- TaVW2S8 (No. 25): r2SCAN+rVV10 shear modulus 35.9 GPa, Young's modulus 89.0 GPa, Poisson ratio 0.24, density 6.47 g/cm³, hydrostatic bulk modulus 42.2 GPa, universal anisotropy index 6.9
- BN on WSTe: r2SCAN+rVV10 with HSE06 band edges electron barrier from the lower sheet into the upper 1.85 eV
- TlAsSe3 (No. 4), (100) slab, 14.3 Å film: BEEF-vdW computed band gap 0.94 eV
- Cu2HgTiSSe3 (No. 8), +3% shear strain between [001] and [010]: r2SCAN energy relative to the unstrained cell 1.060 meV/atom, shear stress 0.503 GPa
- I4/mmm In(101) on C2/m SrBi2O4(100): r2SCAN+rVV10 (remark: this method failed a lab check: work of separation) work of separation 0.365 J/m²
- HgAuUTe3 (No. 63): r2SCAN+rVV10 states at the Fermi level per eV per atom of its element (Hg 5d) 0.007, states at the Fermi level per eV per atom of its element (Au 5d) 0.090, states at the Fermi level per eV per atom of its element (U 6d) 0.16, states at the Fermi level per eV per atom of its element (U 5f) 0.60, states at the Fermi level per eV per atom of its element (Te 5s) 0.008, states at the Fermi level per eV per atom of its element (Te 5p) 0.20
- C27H27NO4 (No. 1): r2SCAN+rVV10 electron density of states mass 7.1 m_e, effective density of conduction states at 300 K 4.8e+20 per cm³, distance to the next conduction band 0.08 eV, hole mass 6.5 m_e, hole density of states mass 8.1 m_e, effective density of valence states at 300 K 5.8e+20 per cm³
- CsCrP2S7 (No. 5): PBEsol volume 25.1 Å³/atom; vs expt.: volume 24.93 Å³/atom (290 K, diffraction)
- SrIrIn3 (No. 74): r2SCAN interband ε2 (3 eV) 15, interband ε2 (5 eV) 4.8
- grattarolaite (Fe3O3(PO4)) (R3m), double counting: following, bands: pbesol, kelvin: 600: PBEsol+DMFT at 600 K with no U on the anions magnetic ions' share of the states at the poorer edge of the gap by DMFT, taken as 0 if there is no gap or a wide band sets it 41 %
- BaLa2CoS5 (I4/mcm), (001) surface, ending in half a plane of S over La2S, from the bulk band edges: HSE06 surface electron affinity 4.08 eV
- Ti2V3Fe (No. 166): r2SCAN shear modulus 62.5 GPa, Young's modulus 167 GPa, Poisson ratio 0.34, density 6.00 g/cm³, hydrostatic bulk modulus 170 GPa